- YGe (Cmcm, 8 atoms per cell, powder, diffraction): cell volume (measured) 179.6 Å³, or 22.45 Å³ per atom
- LiMoO2 (R-3m, hexagonal axes, Z = 3, neutron powder diffraction): cell volume (measured) 110.1 Å³, or 9.17 Å³ per atom
- C3H8O2NCl (P212121, Z = 4, diffraction): cell volume (measured) 654.1 Å³, or 10.90 Å³ per atom
- Ba2HoPaO6 (Fm-3m, Z = 4, X-ray powder camera): cell volume (measured) 665.3 Å³, or 16.63 Å³ per atom
- CdIn2O4 (spinel, Fd-3m, 56 atoms per cell, powder): cell volume (measured) 770.1 Å³, or 13.75 Å³ per atom
- CrSb2 (Pnnm, Z = 2, powder, X-ray diffraction): cell volume (measured) 135.4 Å³, or 22.57 Å³ per atom
- CeSiO4 (zircon, I41/amd, 24 atoms per cell, powder, 300 K, high-pressure synchrotron XRD): cell volume (measured) 301 Å³, or 12.54 Å³ per atom
- Gd (hcp, P63/mmc, 2 atoms per cell, 298 K): cell volume (measured) 66.32 Å³, or 33.16 Å³ per atom